DFT results

We ran r2SCAN+U on Ba2FeGeO6 (space group R-3m) and found that its maximum atomic magnetic moment μ_max is 4.04 μ_B, its magnetization is 0.00 T and its energy gain of the FM state over the most stable alternative spin configuration is -26 meV per magnetic atom. We ran PET-OMAD-S+D3(BJ) (machine-learned potential) on SrGaGeH (space group P3m1) (+1.5% biaxial strain in the (0001) plane) and found that its volume per atom is 17.9 Å^3/atom. When KMnTe2 (space group I-4m2) is calculated with DFT-r2SCAN, the formation energy per atom is -0.74 eV per atom. We ran PET-OMat-S (machine-learned potential) on yttrium hypocarbide (space group R-3m) (+1.5% biaxial strain in the (0001) plane) and found that its energy difference ΔE with respect to the unstrained lattice is 4.878 meV per atom and its mean in-plane stress σ_∥ (positive = tensile) is 2.260 GPa. When ordered InP0.5As0.5 (space group R-3m) is calculated with DFT-PBEsol, the lowest zone-centre optic mode frequency (negative when imaginary) is 97.48 cm⁻¹, the phonon contribution to the basal-plane electrical resistivity at 300 K is 28.53 micro-ohm cm, the phonon-limited resistivity along the c axis at 300 K is 27.32 micro-ohm cm, the total EPC strength λ is 0.932 and the average distance an electron travels between collisions at 300 K is 3.886 nm. When Al1 As3 In2 (space group Imm2) is calculated with HSE06@PBE, the computed E_gap is 1.00 eV. When LiPS4 (space group C2/m) (gap: HSE06, wavelength: 589, thickness: 500) is calculated with an independent-particle absorption spectrum (r2SCAN+rVV10, shifted to HSE06's gap), the reciprocal dispersive power is 18.6. When Cu1 Dy1 Se3 Tl2 (space group R3m) is calculated with DFT-r2SCAN (remark: 4f levels left out), the computed E_gap is 0.41 eV. When Cs2KYI6 (space group Fm-3m) is calculated with DFT-r2SCAN, the volume per atom is 51.0 Å^3/atom. We ran DFT-PBE on HfOsGe (space group Pnma) and found that its formation energy per atom is -0.55 eV per atom. We ran r2SCANh on CaPbO3 (space group Pnma) and found that its computed smallest direct band-gap energy E_g,dir is 1.78 eV, its computed SOC-corrected band gap is 1.77 eV, its ρ is 7.26 g/cm3 and its formation energy ΔE_cp relative to the most competing phases is 15 meV per atom. We ran DFT-r2SCAN on NaVH4 (space group P-6) and found that its volume per atom is 8.3 Å^3/atom. When O6 Tc1 V1 (space group P1) is calculated with DFT-r2SCAN, the static relative permittivity is 32.0. We ran DFT-r2SCAN on Mg2BeP2 (space group P63/mmc) and found that its volume per atom is 19.1 Å^3/atom. We ran r2SCAN+rVV10 on ordered ZrI1.5Br0.5 (space group P21/m) and found that its ρ is 5.79 g/cm3, its formation energy ΔE_cp relative to the most competing phases is 11 meV per atom and its cohesion energy is 4.12 eV per atom. We ran r2SCAN+rVV10 on protonated hexatitanate (space group C2/m) and found that its ρ is 3.29 g/cm3, its formation energy ΔE_cp relative to the most competing phases is 52 meV per atom and its cohesion energy is 6.39 eV per atom. When a nanosheet of FeOCl-type zirconium nitride bromide (3 layers) is calculated with PBE+D3(BJ), the cleaving energy is 0.26 J/m2. When Ca1 Cl4 Na2 (space group Pbam) is calculated with DFT-PBEsol, the ρ is 2.22 g/cm3. When Co1 Cu1 La2 O6 (space group R-3) is calculated with DFT-r2SCAN, the net magnetization is 0.20 μB/atom. We ran DFT-PBE on O4 Rb4 Sn1 (space group P-1) and found that its ρ is 4.09 g/cm3, its formation energy ΔE_cp relative to the most competing phases is -82 meV per atom and its cohesion energy is 3.54 eV per atom. We ran HSE06@PBE on wurtzite AlN (space group P63mc) (+1.5% uniaxial strain along [11-20], other dimensions held) and found that its computed E_gap is 5.34 eV. When unstrained AlN (P63mc) is measured, the band gap is 6.0 eV (direct). When Ca1 In2 P3 Rb1 (space group P42/mmc) is calculated with DFT-r2SCAN, the formation energy per atom is -0.58 eV per atom. We ran DFT-r2SCAN on Ca1 Mg1 Si2 Zn2 (space group P-6m2) and found that its ρ is 3.74 g/cm3, its formation energy ΔE_cp relative to the most competing phases is 91 meV per atom, its cohesion energy is 2.93 eV per atom and its DOS(E_F) is 0.21 per eV per atom. We ran DFT-PBEsol on anti-CdCl2-type dicesium oxide (at 4.5 GPa) and found that its elastic tensor component C13 is 33.67 GPa, its elastic tensor component C33 is 55.50 GPa, its elastic tensor component C44 is 15.35 GPa, its Poisson's ratio ν_H in the Hill approximation is 0.360, its longitudinal sound speed in the polycrystalline material is 3.066 km s⁻¹ and its polycrystalline shear wave velocity is 1.435 km s⁻¹. When Ba2 O9 Sr1 Ti3 (space group Amm2) (-0.8% biaxial strain in the (001) plane) is calculated with DFT-PBEsol (remark: doubtful), the directionally averaged hole effective mass (harmonic mean) is 1.169 m_0. When Ba1 Mg5 Sb4 (space group I-4m2) is calculated with DD-r2SCANH with spin-orbit coupling, the smallest vertical gap relative to the band gap E_g, both from DD-r2SCANH is 0.00 eV. When Co1 O3 Ru1 (space group R-3) is calculated with r2SCAN+U, the formation energy per atom is -1.22 eV per atom. We ran time-dependent r2SCAN on Ac3BeAlS7 (space group P63) and found that its TDDFT principal electron energy-loss peak position is 24.3 eV. When F4 K1 Mn1 Na1 (space group I4mm) is calculated with DFT-r2SCAN, the largest local spin magnetic moment μ_spin is 4.131 μ_B. We ran DFT-r2SCAN on C1 N2 Ta1 Zr2 (space group R3m) and found that its formation energy per atom is -1.34 eV per atom. We ran WC on vacancy-ordered double perovskite Cs2TeCl6 (space group Fm-3m) and found that its computed E_gap is 2.64 eV. Experiment gives it an optical gap of 3.15 eV (powder, 300 K, UV-vis absorption). We ran PBE+D3(BJ) on Ag2 Cs2 Ge1 O6 Si1 (space group C2) and found that its average electron effective mass is 0.42 m_0.